Computed values

trigonal Li₂PaF₆ (lithium protactinium fluoride) (space group P3̄1m) / HSE06 / calculated least direct gap: 3.81 eV
alpha-TeI / r²SCAN+rVV10 / mean Bader charge (Te): 0.27 e / mean Bader charge (I): -0.27 e
monoclinic MnSi (manganese silicide) (space group P2₁/c) / r²SCAN / volume: 11.7 Å³/atom; vs expt.: MnSi (P213): volume 11.84 Å³/atom (diffraction)
trigonal SmGdO₂Se (space group P3m1) / r²SCAN (remark: 4f levels left out) / calculated band gap: 2.53 eV
orthorhombic Sc₂Fe₃Ga₄ intermetallic (space group Fmmm) / r²SCAN+SOC / orbital moments (spins along c, Sc): -0.005 μB
monoclinic Y₅ScN₆ (yttrium scandium nitride) (space group C2/m), holes / HSE06+SOC / Seebeck coefficient at 600 K (doping 1e+18 per cm³): 606 μV/K / Seebeck coefficient at 600 K (doping 1e+19 per cm³): 409 μV/K / Seebeck coefficient at 600 K (doping 1e+20 per cm³): 223 μV/K / Seebeck coefficient at 600 K (doping 1e+21 per cm³): 83 μV/K
Pt(001) on top of Bi₂O₃(010) (bismite structure) / r²SCAN+rVV10 (remark: this method failed a lab check: a work of adhesion's change between two substrates) / work of separation: 1.19 J/m² / work of adhesion (at most twice the metal's surface energy): 1.19 J/m² / contact angle: 122 degrees
La8CoRh2Au (space group P2/m) / r²SCAN / formation energy: -0.41 eV/atom
orthorhombic Ca₃NbN₃ (calcium niobium nitride) (space group Cmcm) / PBEsol / lowest optical phonon at the zone centre (negative if imaginary): 39.20 cm⁻¹ / mean lattice thermal conductivity at 300 K: 6.082 W/(m K) / mean lattice thermal conductivity at 300 K with a single isotope of each element: 6.112 W/(m K)
monoclinic PbH₃SBr₃ (space group Cm) / r²SCAN+rVV10 / volume: 22.9 Å³/atom
Nb2Fe3Rh (space group P63/mmc) / r²SCAN / volume: 14.2 Å³/atom
trigonal Sr₆N₃ClF₂ (space group P3̄m1) / r²SCAN shifted to the HSE06 gap / onset of direct absorption at 1 per μm: 2.80 eV / calculated onset above band gap: 0.15 eV / onset of direct absorption at 10 per μm: 3.21 eV / direct absorption at 589 nm: 0.00 per μm / efficiency of an ideal solar cell 0.5 μm thick by direct absorption: 6.7 %